formula & space group & system & measured & functional & remark & result \\
\hline
Ti₃ZnN & Cmcm, orthorhombic & compare: mixture & - & RPBE & - & GGA-RPBE energy gap 0.00 eV \\
NaLuS₂ & R-3m, rhombohedral & Mg at the Lu position, in the growth that favours it most & - & r2SCAN with HSE06 band edges & - & defect formation enthalpy with the Fermi energy at midgap -0.25 eV \\
FeMoSbO₆ & P4₂nm, tetragonal & - & - & r2SCAN+U & - & calculated direct band gap 0.86 eV; calculated SOC-corrected band gap 0.84 eV \\
TeSeO₆ & R-3, rhombohedral & +2.4% uniaxial strain along [0001] & - & PBEsol & - & strain energy 4.259 meV per atom; tension-positive uniaxial stress 5.468 GPa \\
Cs₃PbMn₂Cl₉ & P-3m1, trigonal & - & - & r2SCAN+U+rVV10 & - & electron effective mass m* 0.83 m_e \\
Al₂Se₃ & Pna2₁, orthorhombic & - & - & r²SCAN & - & median optical transition energy 5.677 eV \\
SrCaMgAsP & Cmc2₁, orthorhombic & - & - & r2SCAN+rVV10 & - & calculated VBM–CBM gap 1.47 eV \\
BaLaAgO₃ & P2₁/m, monoclinic & conduction-band electrons & - & r2SCAN with spin–orbit coupling & - & largest ratio of power factor to scattering time at 300 K with a thermopower of at least 100 μV/K in magnitude 6.6 ×10¹⁰ W/(m K² s) \\
Sc₆V₂₆C₂₇ & Pm-3m, cubic & interstitial H & - & r²SCAN & - & binding energy (BE) of one additional H atom 1.37 eV; volume occupied by a single inserted H atom -0.9 Å^3; Δμ_tot of the cell upon incorporation of a single H atom -0.01 μ_B \\
GaAlO2 & R-3m & - & - & r2SCAN with spin–orbit coupling & The undoped crystal's own electrons and holes change the coefficient by 10 μV/K or more up to 10¹⁹ per cm³ at 300 K, up to 10²⁰ at 600 K and up to 10²⁰ at 900 K, and the second set's often at heavier doping and lower temperature too. Those values hang on the overlap, and on giving electrons and holes the same relaxation time. r2SCAN can close a real gap. HSE06 gives these bands a gap of 0.08 eV & undoped a-axis Seebeck coefficient at 300 K 80 μV/K; undoped a-axis Seebeck coefficient at 600 K 64 μV/K; undoped a-axis Seebeck coefficient at 900 K 41 μV/K; intrinsic Seebeck coefficient along the c axis at 300 K -156 μV/K; intrinsic Seebeck coefficient along the c axis at 600 K -209 μV/K; intrinsic Seebeck coefficient along the c axis at 900 K -228 μV/K \\
fergusonite LaNbO4 & C2/c & +1.5% shear strain between [100] and [010] & LaNbO4 (C2/c): optical gap = 4.35 eV (from a fit that allows for excitons, at an unstated temperature, by diffuse reflectance, on a powder) & PBEsol & - & calculated VBM–CBM gap 3.63 eV \\
V2MoO6 & P-31m & +3.6% biaxial strain in the (0001) plane & - & LDA & - & electronic density of states near the Fermi level (within about 0.2 eV) 0.576 states/eV per atom; degree of spin polarisation around E_F 35.50 %; largest on-site spin moment 1.321 μ_B \\
Au3P11 & Cm & - & - & r2SCAN shifted to the HSE06 gap & - & 589 nm index of refraction with vibration direction approximately normal to (100) 4.72; refractive index n along [010] at λ = 589 nm 4.74; n (λ = 589 nm, E at 6° to c) 5.04 \\
TiRhIr2Al4 & R-3m & - & - & r²SCAN & - & avg. Bader charge (Ti) 1.07 e; avg. Bader charge (Rh) -1.79 e; avg. Bader charge (Ir) -3.60 e; avg. Bader charge (Al) 1.98 e \\
Zn₄TeSe₃ & R3m, rhombohedral & N at the Se position, site 3a at 0 0 0.06, in the growth that favours it most & - & r2SCAN+rVV10 with HSE06 band edges & - & formation energy at the VBM for charge state 0 2.01 eV; formation energy at the VBM for charge state -1 2.09 eV \\
Ra₂NpPuO₆ & Fm-3m, cubic & - & - & HSE06 & - & calculated VBM–CBM gap 2.75 eV \\
MgIn2Ge2 & P4/mbm & - & - & r2SCAN+rVV10 & - & ΔE_f 0.09 eV atom⁻¹ \\
Cr4InGaN2 & P-6m2 & - & - & r²SCAN & - & worst-axis resistivity scaling figure of merit ρ_0 × λ 63.4 ×10⁻¹⁶ Ω m² \\
Co2TiSi2 & I4/mmm & - & - & PBEsol & - & electronic density of states near the Fermi level (within about 0.2 eV) 0.539 states/eV per atom; arithmetic mean of the Voigt and Reuss shear moduli 97.92 GPa; Young's modulus (Voigt–Reuss–Hill average) 251.8 GPa; stiffness matrix element C11 297.7 GPa; stiffness matrix element C12 143.0 GPa; stiffness matrix element C13 131.3 GPa \\
stack of two Hf₂PTe₂ monolayers & - & - & - & r2SCAN+rVV10 & - & normal stiffness per unit area 49.9 GPa/nm; shear stiffness 17.3 GPa/nm; interlayer gap measured between outermost atom centers 3.35 angstrom \\
Bi2O2(SO4) & C2/c & Ni on Bi's site & - & r2SCAN with HSE06 band edges & further charges may be stable & zero-phonon line energy E_ZPL for capture of an electron by the defect with charge 0 2.82 eV; d_FC (electron capture, initial charge state 0) 1.05 eV; mean phonon energy ħω for electron capture at q = 0 59 meV; Huang–Rhys factor S (lower bound, electron capture, q = 0) 17.9; classical ΔE_b for nonradiative electron capture at charge 0 0.74 eV; free-to-bound emission peak (radiative electron capture, initial q = 0) 1.76 eV \\
Mn3Ge & I4/mmm & +0.5% biaxial strain in the (100) plane & unstrained Mn3Ge (D0_22, I4/mmm): saturation moment per atom = 0.23 μB (298 K, composition Mn3.4Ge) & EV93 & not the ground state & total magnetic moment per atom 1.24 Bohr magnetons per atom \\
Sr₂PdCu₄Sb₃ & P-4m2, tetragonal & - & - & r²SCAN & - & mass per unit volume 7.12 g/cc; hydrostatic bulk modulus 74.6 GPa \\
Cu₂MgSiS₄ & Pmn2₁, orthorhombic & vacancy on the Si sublattice & - & r2SCAN with HSE06 band edges & - & unpaired-electron count n_unp at a net charge of +2 0.00; unpaired-electron count n_unp at a net charge of +1 1; unpaired-electron count n_unp at a net charge of 0 0.00; unpaired-electron count n_unp at a net charge of -1 3; unpaired-electron count n_unp at a net charge of -2 2; unpaired-electron count n_unp at a net charge of -3 1 \\